TaWSe4 in P-6m2; r2SCAN+rVV10; DOS at E_F with SOC: 0.30 per eV per atom
Cu2RhTeO6 in P-1; HSE06 hybrid DFT; magnitude of the largest Cu magnetic moment within atomic spheres: 0.55 μB
Zn4Te3Se in Cm; r2SCAN meta-GGA (remark: doubtful: this method may have relaxed the cell to another structure than the given one); bulk elastic modulus: 16 GPa
Ti2AlRh in P4/mmm; DFT (PBEsol); elastic modulus C13: 151.4 GPa; elastic modulus C33: 203.6 GPa; elastic modulus C44: 84.31 GPa; Poisson's ratio (Hill): 0.401
BaCdPt2O6 in Amm2; MACE-MPA-0 (machine-learned potential); lowest ω_opt(Γ) (< 0 if imaginary): 59.98 cm^-1
AgSn4Se5 in I4/m; r2SCAN+rVV10; DOS at E_F with SOC: 0.29 per eV per atom
Ta (100) on AlInN2 (010) [wurtzite (10-10)]; r2SCAN+rVV10; minimum distance across the interface d_min: 2.02 angstrom; interface dipole potential step ΔV: 0.24 eV
rutile vanadium(IV) oxide, under uniaxial strain of -2.4% in the [110] direction; DFT (PBEsol); V/N: 9.5 Å³ per atom; vs lab value: unstrained VO2 (P42/mnm): volume 9.77 Å³/atom (diffraction)
PtSi in R-3m; r2SCAN meta-GGA; bulk elastic modulus: 172 GPa
CsMnCrF6 in P312; r2SCAN+U; ΔE to next VB (same spin): 0.00 eV; depth of the opposite-spin valence-band top below the VBM: 2.77 eV
K3InC12O12F18 in P-3; r2SCAN meta-GGA; elastic stiffness constant C11: 17.2 GPa; elastic stiffness constant C12: 5.2 GPa; elastic stiffness constant C13: 7.7 GPa; elastic stiffness constant C33: 18.5 GPa; elastic stiffness constant C44: 7.3 GPa; elastic stiffness constant C14: 1.5 GPa
Fr4Sr3F10 in I4/mmm; r2SCAN meta-GGA; V/N: 23.1 Å³ per atom
ScHfAg4 in P4/mmm; r2SCAN meta-GGA; Sc 3d contribution to N(E_F) in states per eV per Sc atom: 0.39; Hf 5d contribution to N(E_F) in states per eV per Hf atom: 0.65; Ag 4d contribution to N(E_F) in states per eV per Ag atom: 0.025
U3O8 in Cmmm, started as C222; PBEsol+U+SOC (remark: doubtful: it includes the strain energy of another functional's geometry); E − E(Cmmm): -0.86 meV/atom
Sr2InIrO6 in P2_1/c; r2SCAN meta-GGA; elastic stiffness constant C11: 227 GPa; elastic stiffness constant C12: 127 GPa; elastic stiffness constant C13: 127 GPa; elastic stiffness constant C22: 223 GPa; elastic stiffness constant C23: 107 GPa; elastic stiffness constant C33: 254 GPa
LiY2IrO6 in P21/c; r2SCAN meta-GGA; occupation n_4d per Y atom: 1.2; DOS-weighted average of E − E_VBM over occupied Y 4d states: -4.08 eV; occupation n_5d per Ir atom: 6.4; DOS-weighted average of E − E_VBM over occupied Ir 5d states: -4.60 eV; occupation n_2p per O atom: 4.9; DOS-weighted average of E − E_VBM over occupied O 2p states: -3.56 eV